DFT results

Crystal; Symmetry; Case; Functional; Remark; Result; experiment
GaGeSe; P6₃mc; -; r2SCAN+rVV10; -; "density-of-states mass of the electrons 0.10 mₑ; electron mass in the lightest direction 0.09 mₑ; electron mass in the heaviest direction 0.12 mₑ; electrons' distance to the next band at their edge 0.69 eV; density-of-states mass of the holes 0.50 mₑ; hole mass in the lightest direction 0.10 mₑ"; -
GaAlAs₂; P3m1; uniaxial strain ε = +1.2% along [0001]; revTPSS; -; computed smallest direct gap 0.887 eV; -
Li2MgTiO4; P4122; -; DFT-r2SCAN; -; "density 3.51 g/cm³; energy above competing phases -4 meV/atom; cohesive energy 5.51 eV/atom"; -
Ti₂Fe; I4/mcm; -; DFT (LDA); -; energy of formation -0.3 eV per atom; -
P-Ti₃AlC; -; -; DFT-PBE; -; volume 15 Å³ per atom; -
ScTiSb; Cmcm; -; r2SCAN+rVV10; -; "density 5.47 g/cm³; energy above competing phases 34 meV/atom; cohesive energy 4.77 eV/atom; states at Fermi level 0.72 per eV per atom"; -
MgZn₃O₄; Pm3̄m; -; DFT-r2SCAN; -; net moment 0.0 μB per atom; -
BiCd₂O₂(PO₄); Cc; -; a hybrid's calculation of manganese's light (HSE06 ΔSCF on r2SCAN+U's structure, scaled to measurement); -; energy of Mn²⁺'s emission 1.84 eV; -
half-Heusler LiZnP; -; uniaxial strain ε = -0.5% along [001]; PET-MAD-S 1.6 (machine-learned potential); -; volume 15 Å³ per atom; unstrained LiZnP (F-43m): volume = 16.08 Å³/atom (diffraction)
VBr₂; Pnn2; -; r2SCAN+rVV10; -; "density 4.76 g/cm³; energy above competing phases 55 meV/atom; cohesive energy 3.86 eV/atom"; VBr2 (P-3m1): density = 4.58 g/cm³ (298 K), cohesive energy = 3.81 eV per atom (heats of formation)
ThGeP₂N₆; P1; -; DFT-r2SCAN; -; energy of formation -0.8 eV per atom; -
zuktamrurite (FeP₂); -; -; DFT-PBEsol; doubtful; hole mass (harmonic mean over directions) 3.288 m_e; -
RuSi₂; Fm3̄m; -; DFT-r2SCAN; -; "density 5.84 g/cm³; energy above competing phases 331 meV/atom; cohesive energy 5.45 eV/atom; states at Fermi level 0.78 per eV per atom"; -
Na3As-type Na₃P; -; biaxially strained by +1% in the (0001) plane; PBEsol+D3(BJ); -; "energy relative to the unstrained cell 1.115 meV/atom; mean in-plane stress, positive in tension 0.822 GPa"; -
BiCu₃S₃; R3̄; -; DFT-r2SCAN; -; "density 6.34 g/cm³; energy above competing phases 57 meV/atom; cohesive energy 3.51 eV/atom"; BiCu3S3 (wittichenite, P212121): density = 6.19 g/cm³ (synthetic)
NaHfF₅; C2/c; -; DFT-r2SCAN; -; volume 16 Å³ per atom; -